Calculated properties

DFT-r2SCAN run on tetragonal Mn2FeSi (space group I4/mmm) finished: volume = 12.1 Å³/atom
r2SCAN+rVV10 run on monoclinic CsAg2BiS3 (space group P21/c) finished: volume = 26.2 Å³/atom; vs measured: volume = 26.34 Å³/atom (diffraction)